First-principles data

GaNi4Mn2Si (space group R-3m, rhombohedral)
functional: r2SCAN
ΔHf: -0.41 eV per atom

BaSrO2 (space group P4/mmm)
functional: LDA
remark: doubtful: the cell and its end members may not have kept one structure
mixing energy relative to SrO and BaO in the Fm-3m structure: 59.32 meV per atom

ReHfBa2O6 (space group P4/mmm, tetragonal)
functional: r2SCAN
density: 8.79 g/cm³
energy relative to competing phases: 24 meV per atom
crystal binding energy relative to isolated atoms: 6.48 eV per atom

IrAlBiO6 (space group P312, trigonal)
functional: HSE06
net magnetic moment μ: 0.00 μB per atom

CrCoLiF6 (space group P4_2nm, tetragonal)
functional: r2SCAN
density: 3.97 g/cm³
energy relative to competing phases: -16 meV per atom
crystal binding energy relative to isolated atoms: 4.53 eV per atom

ZrHfBSi (space group P4/mmm, tetragonal)
functional: r2SCAN
bulk elastic modulus: 137 GPa

double perovskite OsNd2LiO6
functional: r2SCAN
remark: 4f moments left out
net magnetic moment μ: 0.00 μB per atom

GdNa3O3 (space group I4_132, cubic)
functional: r2SCAN
density: 4.06 g/cm³
energy relative to competing phases: 76 meV per atom
crystal binding energy relative to isolated atoms: 4.45 eV per atom

diamond cubic Sn
functional: PBE
cell volume per atom: 37.3 Å^3/atom
experimental value: volume 34.19 Å³/atom (diffraction)

Nb2Ta (space group I4/mmm, tetragonal)
functional: PBEsol
Debye temperature from elastic constants: 261.8 K

ZnCd2S2Se (space group Imm2, orthorhombic), (100)-oriented surface, 4.1 Å film
functional: HSE06@PBE
calculated direct band gap: 3.162 eV

glaserite-type V2YK3O8
functional: PBE
density: 3.04 g/cm³
energy relative to competing phases: -28 meV per atom
crystal binding energy relative to isolated atoms: 5.63 eV per atom

HfHg (space group P4/mmm)
functional: r2SCAN
net magnetic moment μ: 0.29 μB per atom

Rh5Sc3Pr4O18 (space group P2_1, monoclinic), no spin
functional: r2SCAN
ΔHf: -2.54 eV per atom

wurtzite ZnS (space group P6_3mc, hexagonal), +1.5% biaxial strain in the (0001) plane
functional: PBEsol
calculated bandgap energy: 2.10 eV
experimental value: unstrained ZnS (2H, P63mc): band gap 3.91 eV (2 K, gap at Gamma)

PdNb4 (space group Fmmm, orthorhombic)
functional: r2SCAN+rVV10, from the Fermi surface
direction-averaged plasma frequency: 6.13 eV

AlAgSSe (space group Cc, monoclinic), (010)-oriented surface, 4.1 Å film
functional: LDA
surface ionisation energy: 6.32 eV

CrN (space group I4/mmm)
functional: PBEsol
G_VRH: 143.5 GPa
Hill Young's modulus EH: 366.9 GPa
largest single-site spin moment (m_max): 2.132 μ_B
Poisson's ratio from the Hill-averaged bulk and shear moduli: 0.278
vL (polycrystal): 8.482 km s⁻¹
polycrystalline shear wave velocity: 4.702 km s⁻¹
experimental value: CrN (Fm-3m): Young's modulus 400 GPa (298 K), Poisson's ratio 0.22 (film); CrN (phase not stated): ordered moment 2.36 μB (for Cr, 4.2 K, low-temperature distorted phase, neutron diffraction)

Mo3BaTe3 (space group P6_3/m, hexagonal), compare: mixture
functional: RPBE against the same mixture
RPBE energy relative to the mixture of competing phases: 100 meV per atom

ThBaTe4 (space group P2_1, monoclinic)
functional: r2SCAN+rVV10
ΔHf: -1.49 eV per atom

half-Heusler TiNiGe (space group F-43m)
functional: SCAN
ΔHf: -0.83 eV per atom

Al2AsSb (space group P-4m2, tetragonal), at 2 GPa
functional: PBEsol
lowest ω_opt(Γ) (< 0 if imaginary): 67.50 cm^-1
average κL at room temperature: 34.38 W/(m K)
lattice contribution to the thermal conductivity normal to the c axis at room temperature: 36.16 W/(m K)
c-axis phonon thermal conductivity κph at room temperature: 30.82 W/(m K)
κl,avg (300 K, no isotope scattering): 34.95 W/(m K)

BaCu3Au2 (space group P6/mmm)
functional: r2SCAN
density: 10.46 g/cm³
energy relative to competing phases: 172 meV per atom
crystal binding energy relative to isolated atoms: 3.66 eV per atom
total density of states (TDOS) at EF: 0.43 per eV per atom

zinc-blende BeSe (space group F-43m), at 20 GPa
functional: GW (G₀W₀@PBE)
calculated direct band gap: 6.428 eV
experimental value: BeSe (zincblende, F-43m) at ambient pressure: smallest direct gap 5.5 eV (direct gap at zone centre)